PBE+D3(BJ) predicts that a two-dimensional structure of In2SSe (R3m) (2L) has an energy of cleavage of 0.31 J/m².
r²SCAN predicts that BP (P-3m1) has a density ρ of 2.97 g/cc, an E_hull (compound itself excluded from the hull) of 93 meV/atom, an E_coh per atom of 5.18 eV per atom and a N(E_F) of 0.09 per eV per atom. In the lab, BP (F-43m) shows a density of 2.9 g/cm³ and a cohesive energy of 984 kJ/mol, or 5.1 eV per atom (heats of formation).
HSE gives CuFeS2 (I-42d) a calculated smallest direct gap of 1.70 eV. Experiment gives CuFeS2 (I-42d) a smallest direct gap of 0.76 eV (film, spectroscopic ellipsometry).
r²SCAN+rVV10 predicts that Ge3Li2Sr3 (Cmcm) has a volume per atom of 25.0 Å³ per atom.